In the lab, Cu (Fm-3m) shows a mean surface energy of 1.72 J/m² (solid at melting point).
Task: estimate the r2SCAN result for the (001) surface of fcc Cu (thickness t = 8.9 Å).
Answer: surface energy 1.75 J/m2

Experimentally, Ag3In (Pm-3m) has a volume of 17.79 Å³/atom (diffraction).
Q: What does PBEsol give for L12 Ag3In?
A: The volume is 17.7 Å³/atom.

Task: estimate the r2SCAN, from the Fermi surface result for K2Au3In in Pmma.
Answer: mean plasma frequency 2.27 eV

Q: What does PBE give for O-site N (N_O) (next to 2 Ru and 1 Ti) in orthorhombic O4RuTi in Cmmm, orthorhombic (doped with 12.5% nitrogen)?
A: The density of states within about 0.4 eV of the Fermi level is 0.304 states/eV per atom.